mBJ run on Cd12Ge17B8O58 in P-4, using the r²SCAN-relaxed structure finished: computed band gap Eg = 4.14 eV; vs measured: Cd12Ge17B8O58 (phase not stated): band gap 4.27 eV (powder)
r2SCAN with HSE06 band edges run on Nd(IO3)3 in P21/c, Eu_{Nd}, in equilibrium with the competing phases the host would decompose into finished: energy of defect formation with the Fermi level at the gap centre = 0.31 eV
DFT (r2SCAN) run on ordered Mo0.5W0.5S3 in P4/n (remark: doubtful: it relaxed to a cell whose proportions differ from the given one's by over 8%) finished: average volume per atom = 25.1 Å3/atom
DFT (r2SCAN) run on ordered CaIn0.5Al0.5 in Fm-3m finished: unscreened Drude plasma energy = 6.05 eV, lowest-energy plasmon = 10.78 eV, negative of the ratio of the real to the imaginary part of the permittivity at 633 nm = 0.54, solar absorptivity of the opaque material = 35 %, fraction of daylight transmitted by a 10-nm-thick film = 31 %, interband ε2 averaged over 800–2500 nm = 9.8
DFT (r2SCAN) run on LaIrSiH in P4/nmm finished: Vzz at the La nucleus = -2.43 ×10²¹ V/m², EFG asymmetry (La) = 0.00, absolute value of the nuclear quadrupole coupling constant of lanthanum = 12.1 MHz, La NQR frequency ν_NQR (highest line) = 2.59 MHz
PBEsol with spin–orbit coupling run on SrAu5 in P6/mmm finished: ħΩ_p = 5.1 eV, root-mean-square Fermi velocity = 0.79 ×10⁶ m/s, total DOS at the Fermi level (both spins) = 0.33 per eV per atom, EPC constant λ = 0.35, transport electron-phonon coupling constant = 0.35, phonon energy at which the cumulative transport electron-phonon coupling reaches half its total = 6.4 meV
r2SCAN+rVV10 run on C12H11ClN4O in P-1 finished: average volume per atom = 9.7 Å3/atom
DFT (r2SCAN) run on ZnP2N4 in R-3, (10-11) surface, terminated by ZnN (out of ZnN3) over 2 N (out of ZnN3) and PN finished: avg. surface energy γs = 2.19 J/m2, directionally averaged mean tensile surface stress f = -1.4 N/m
r2SCAN+U run on Cu3Mn4ThO12 in Im-3 finished: stiffness coefficient c11 = 310 GPa, stiffness coefficient c12 = 164 GPa, stiffness coefficient c44 = 103 GPa
r2SCAN with spin–orbit coupling run on Y2Co12P7 in P-6 finished: spin magnetization = 0.43 T; vs measured: saturation moment per atom 0.1762 μB (powder, 1.4 K, pulsed-field magnetisation up to 56 T)
DFT (r2SCAN) run on Li2CaHfF8 in I-4 finished: Frohlich constant for electrons = 27.0, αh = 15.6, mean energy of the longitudinal polar phonons = 59 meV
DFT (r2SCAN) run on Zr2TiC3 in P-3m1 finished: mean Bader effective charge QB of Zr = 1.98 e, mean Bader effective charge QB of Ti = 1.80 e, mean Bader effective charge QB of C = -1.92 e
PET-MAD-S 1.6 (machine-learned potential) run on Sc4SbTe4 in C2/m (remark: without LO-TO splitting) finished: top zone-centre optical mode = 222 cm-1
PET-OMat-S (machine-learned potential) run on Nb3CrRu4 in Im-3m finished: lowest zone-center optical phonon frequency (negative if imaginary) = -57.99 cm-1
DFT (r2SCAN) run on Nb4Zn5 in I4/mmm finished: unscreened Drude plasma energy = 3.92 eV, minimum Drude plasma frequency over polarization directions = 2.81 eV, lowest-energy plasmon = 17.12 eV, solar absorptivity of the opaque material = 43 %, fraction of daylight transmitted by a 10-nm-thick film = 22 %, width of the hyperbolic frequency range = 0.00 eV
DFT (r2SCAN) run on CaPd2PtB in P4/mmm finished: unscreened Drude plasma energy = 4.52 eV, minimum Drude plasma frequency over polarization directions = 4.33 eV, lowest-energy plasmon = 13.03 eV, negative of the ratio of the real to the imaginary part of the permittivity at 633 nm = 0.10, solar absorptivity of the opaque material = 45 %, fraction of daylight transmitted by a 10-nm-thick film = 24 %
r2SCAN+rVV10 with HSE06 band edges run on Fm-3m Mg2Sn(111) on Pnna SnWO4(010) finished: valence band offset ΔEv (positive if lower in SnWO4) = 1.64 eV, conduction band offset ΔEc (positive if lower in SnWO4) = -0.09 eV
DFT (r2SCAN) run on NiSn2 in Cmce finished: average volume per atom = 19.5 Å3/atom
PET-MAD-S 1.6 (machine-learned potential) run on Ga2Al4Sb5As in Cm (remark: without LO-TO splitting) finished: top zone-centre optical mode = 343 cm-1
DD-r2SCANH run on Mg(OH)F in Pnma finished: smallest vertical gap relative to the band gap Eg, both from DD-r2SCANH = 0.00 eV
DFT (r2SCAN) run on Nb3Fe5B2 in P4/mbm finished: average Bader volume per Nb atom = 13.1 Å^3, average Bader volume per Fe atom = 11.8 Å^3, average Bader volume per B atom = 8.5 Å^3
DFT (r2SCAN) run on Ba2Pd4GaSn in P-3m1 finished: N(EF) = 0.52 per eV per atom
r2SCAN+rVV10 run on La4PNSe2 in P2/m finished: interband imaginary permittivity ε″ at 0.5 eV = 32, interband imaginary permittivity ε″ at 0.75 eV = 14, interband imaginary permittivity ε″ at 1 eV = 9.1, interband imaginary permittivity ε″ at 1.25 eV = 5.8, interband imaginary permittivity ε″ at 1.5 eV = 3.0, interband imaginary permittivity ε″ at 2 eV = 1.1
r2SCAN+rVV10 run on Cs5Re3S7 in Cm finished: average Bader volume per Cs atom = 37.2 Å^3, average Bader volume per Re atom = 13.3 Å^3, average Bader volume per S atom = 30.0 Å^3